First-principles data

compound, symmetry, case, functional, remark, bulk modulus B [GPa], lab value
LaBi3O4Br4, "C2/m, #12", -, r²SCAN+rVV10, -, 43, -
BaGe2, "P6/mmm, #191", -, LDA, -, 47, -
Fe4O3F5, "Cmcm, #63", -, r²SCAN+U, -, 147, -
Pb3(SeO3)2I2, "C2/c, #15", -, r2SCAN, -, 21, -
CsBaB3O6, "P321, #150", -, r2SCAN, -, 40, -
hcp Os, -, -, rev-vdW-DF2, -, 413, "bulk modulus 373 GPa (hcp, 298 K, annealed)"
TmAgGe, "P-62m, #189", -, r2SCAN, -, 96, -
Tb2RuGe2, "C2/m, #12", -, r2SCAN, -, 103, -
Mg4Rh3, "I4/mmm, #139", -, r2SCAN, -, 92, -
Al4B2P5Sb, "P3m1, #156", -, PET-OMat-S (machine-learned potential), -, 83, -
Mg2In5, "P4/mbm, #127", -, r2SCAN, -, 45, -
Ti6WZn5, "Cmmm, #65", -, r2SCAN, -, 130, -
LaPd4As2, "P42/mnm, #136", -, r2SCAN, -, 136, -
Cd2Zn4S3Se3, "Cm, #8", -, PET-MAD-S 1.6 (machine-learned potential), -, 62, -
hexagonal Y2O3, "P-3m1, #164", -, r2SCAN, -, 152, "Y2O3 (Ia-3): bulk modulus 149.5 GPa (single crystal, Brillouin scattering)"
SrCaSi4, "P-3m1, #164", -, r2SCAN, -, 62, -
La4Bi3Se, P2/c, -, r²SCAN+rVV10, -, 57, -
VNiRuRh, "Pmmm, #47", -, r2SCAN, -, 273, -
Ca2NiSi3, "P-62m, #189", -, PET-OMat-S (machine-learned potential), -, 59, -
TaNbAl6, "P4/nmm, #129", superlattice period 2 + 2, PBEsol, -, 136, -
Pr3UO6Cl3, "P63/m, #176", -, r2SCAN, -, 91, -
Y2VPt3Si4, "P-4m2, #115", -, r2SCAN, -, 154, -
Ti5In4, "I4/mmm, #139", -, r2SCAN, -, 97, -
Zn2Ge2SbP3, "C2, #5", -, PET-OMat-S (machine-learned potential), -, 63, -
Mg2Ni3Sn, "R-3m, #166", -, r2SCAN, -, 117, -
YIn2AlN4, "I4/mmm, #139", -, MACE-MPA-0 (machine-learned potential), -, 175, -
BaSrMgIn, "F-43m, #216", -, r2SCAN, -, 23, -
Sr2RhGa, "R3m, #160", -, r²SCAN+rVV10, -, 30, -
CGe3, "Pmmn, #59", -, MACE-MPA-0 (machine-learned potential), doubtful: it relaxed to a cell whose proportions differ from the given one's by over 8%, 121, -
La12Sn3Al, P4/mmm, -, PET-OMat-S (machine-learned potential), -, 41, -
Ni3B, Pnma, -, r2SCAN, -, 251, -
NiSnBi2, "P3m1, #156", -, MACE-MPA-0 (machine-learned potential), -, 40, -